monoclinic AmAl₂Br₈ (space group P2/c) by r²SCAN+rVV10 => Al 3p electron count per atom (filled states) 1.5, Am 6d electron count per atom (filled states) 1.2, Am 5f electron count per atom (filled states) 7.0, normalized first moment of the occupied Am 5f projected density of states about the VBM -0.09 eV, Br 4p electron count per atom (filled states) 5.3, normalized first moment of the occupied Br 4p projected density of states about the VBM -4.49 eV
triclinic C₇H₁₄CdN₂O₁₁P₂ (space group P-1) by r²SCAN+rVV10 => zz component of the Cd electric-field-gradient tensor in its principal axis system -3.71 ×10²¹ V/m², EFG asymmetry (Cd) 0.57
monoclinic TlCsGeOS₂ (space group C2/m) by r²SCAN+rVV10 => mean Cs Bader volume 37.2 Å³, mean Tl Bader volume 31.6 Å³, mean Ge Bader volume 11.0 Å³, mean O Bader volume 17.2 Å³, mean S Bader volume 33.8 Å³
Ag3Sb on diamond(111) by r²SCAN with HSE06 band edges (remark: this method failed its lab check) => electron Schottky barrier 4.25 eV, hole Schottky barrier 1.05 eV
monoclinic Ag₄SBr₂ (space group P2₁/m) by r²SCAN+rVV10 => Ag 4d electron count per atom (filled states) 9.8, normalized first moment of the occupied Ag 4d projected density of states about the VBM -3.58 eV, S 3p electron count per atom (filled states) 4.9, normalized first moment of the occupied S 3p projected density of states about the VBM -3.16 eV, Br 4p electron count per atom (filled states) 5.5, normalized first moment of the occupied Br 4p projected density of states about the VBM -3.11 eV
triclinic C₁₄H₁₅ClCuN₂O₇ (space group P-1) by r²SCAN+rVV10 => abs(C_Q) for Cl 25.9 MHz, highest ν_NQR(Cl) 13.0 MHz
tetragonal In₆ZnY (space group P4/mmm) by r2SCAN => atomic volume 24.1 Å3/atom
orthorhombic tricopper germanide, -1.5% uniaxial strain along [001] by WC => mean density of states in a window of roughly ±0.2 eV centred on E_F 0.267 states/eV per atom
hexagonal BiTi (space group P6₃/mmc), started as P63/mmc by RPA@r²SCAN => formation energy per atom -0.18 eV per atom
tetragonal Au₄MgY₅ (space group P4/mmm) by r2SCAN => imaginary part of the interband dielectric function at 0.5 eV 63, imaginary part of the interband dielectric function at 0.75 eV 45, imaginary part of the interband dielectric function at 1 eV 29, imaginary part of the interband dielectric function at 1.25 eV 15, imaginary part of the interband dielectric function at 1.5 eV 11, imaginary part of the interband dielectric function at 2 eV 8.6
monoclinic Ta₂Zr₂C₃ (space group C2/m) by r2SCAN (remark: metallic, and in good metals electrons carry most of the heat) => Wiedemann–Franz electronic thermal conductivity at 300 K 37 W m-1 K-1, B/G 1.47, v_l 6.45 km/s, transverse acoustic velocity 3.85 km/s, mean sound speed 4.26 km/s, Debye temperature θ_D 531 K, κ_L,min 1.4 W m-1 K-1
cubic Cu₂Ag₂F₇ (space group Fd-3m) by HSE06 => calculated bandgap E_g for a single spin orientation 4.24 eV
MnRu2Sb (space group Fm-3m) by HSE06 => lowest zone-center optical phonon frequency (negative if imaginary) 198.6 cm^-1
trigonal Zn₉Au₄Ag₂ (space group P-3m1) by r2SCAN => density of states at the Fermi level 0.18 per eV per atom
C4H6ClNO6S2 (space group P212121) by r²SCAN+rVV10 => zz component of the N electric-field-gradient tensor in its principal axis system -9.70 ×10²¹ V/m², EFG asymmetry (N) 0.09, abs(C_Q) for N 4.79 MHz, highest ν_NQR(N) 3.71 MHz, zz component of the Cl electric-field-gradient tensor in its principal axis system 31.3 ×10²¹ V/m², EFG asymmetry (Cl) 0.34
monoclinic BaNbP₂O₈ (space group C2/m) by r2SCAN => second-order elastic constant C11 79.1 GPa, second-order elastic constant C12 49.9 GPa, second-order elastic constant C13 27.7 GPa, second-order elastic constant C22 162 GPa, second-order elastic constant C23 76.4 GPa, second-order elastic constant C33 107 GPa
trigonal GaScTeO₆ (space group P-31c) by r2SCAN => effective mass of electrons 1.30 m_0
triclinic C₁₂H₃₄Cl₂N₂O₂ (space group P-1) by HSE06 => calculated energy gap 7.04 eV
triclinic C₆H₄FeN₃O₄S (space group P-1) by r²SCAN+rVV10 => second-order elastic constant C24 3.3 GPa, second-order elastic constant C25 0.4 GPa, second-order elastic constant C26 1.1 GPa, second-order elastic constant C34 -1.2 GPa, second-order elastic constant C35 0.0 GPa, second-order elastic constant C36 -0.1 GPa
orthorhombic Al₅As₂PSe₃ (space group Pmm2) by r2SCAN => normalized first moment of the occupied P 3p projected density of states about the VBM -3.37 eV, Se 4p electron count per atom (filled states) 4.6, normalized first moment of the occupied Se 4p projected density of states about the VBM -2.92 eV
LaIrSn2 (space group Cmcm) by r2SCAN => CIE L* 75, CIELAB a* (+ red, − green) 1, CIE 1976 b* coordinate 3, C* 3
hexagonal CdO (cadmium monoxide) (space group P6₃mc), at 300 K by r2SCAN => median phonon mean free path for heat conduction 26 nm, median speed of heat-carrying phonons 1.7 km/s, κ-weighted median phonon relaxation time 14 ps
AuGe2Te2 (space group C2/c) by r²SCAN+rVV10 (remark: metallic, and in good metals electrons carry most of the heat) => B/G 2.66, v_l 3.15 km/s, transverse acoustic velocity 1.58 km/s, mean sound speed 1.77 km/s, Debye temperature θ_D 178 K, κ_L,min 0.40 W m-1 K-1
triclinic C₂H₈Br₃CuNO (011) (space group P-1), 2 H termination above 2 H and C by r²SCAN+rVV10 => m_loc of the uppermost Cu sites 0.50 μ_B
monoclinic Cd₂Mg₂TeSe₃ (space group C2) by r2SCAN (remark: signs depend on the cell's orientation) => SHG coefficient d23 -13.6 pm/V, SHG coefficient d16 13.1 pm/V, SHG coefficient d14 -8.51 pm/V, SHG coefficient d22 0.23 pm/V
monoclinic LaTlRb₂Cl₆ (space group P2₁/c) by r²SCAN+rVV10 => mean atoms-in-molecules (AIM) charge on Rb 0.87 e, mean atoms-in-molecules (AIM) charge on Tl 0.75 e, mean atoms-in-molecules (AIM) charge on La 2.11 e, mean atoms-in-molecules (AIM) charge on Cl -0.77 e
tetragonal IrMnTiHf (space group P4mm) by MS-PBEl => formation energy per atom -0.67 eV per atom
tetragonal Sr₆Sb₃O₂ (space group I4/mmm) by r²SCAN+rVV10 => formation energy per atom -1.87 eV per atom
C6H8O5 (space group P2/c), at 3 GPa by HSE06+D3 => atomic volume 7.4 Å3/atom; vs measured: C6H8O5 (P2/c) at ambient pressure: volume 8.54 Å³/atom (203 K, diffraction)
AlCrS3 (space group Cmc21), at 300 K by r²SCAN+rVV10 => median group velocity v_g of the heat carriers in the direction of maximum thermal conductivity 2.8 km/s, median τ_ph (heat carriers, highest-κ direction) 24 ps
Ca2Si5N8 (space group Cc) by MPB, on r²SCAN with the gap of HSE06 => minimum pitch between two waveguides at 633 nm 1160 nm
monoclinic BiTeO₄ (space group Cc), p-type carriers by HSE06+SOC => 900 K Seebeck coefficient when doped to 1e+18 carriers per cubic centimeter 774 uV/K, 900 K Seebeck coefficient when doped to 1e+19 carriers per cubic centimeter 576 uV/K, 900 K Seebeck coefficient when doped to 1e+20 carriers per cubic centimeter 378 uV/K, 900 K Seebeck coefficient when doped to 1e+21 carriers per cubic centimeter 183 uV/K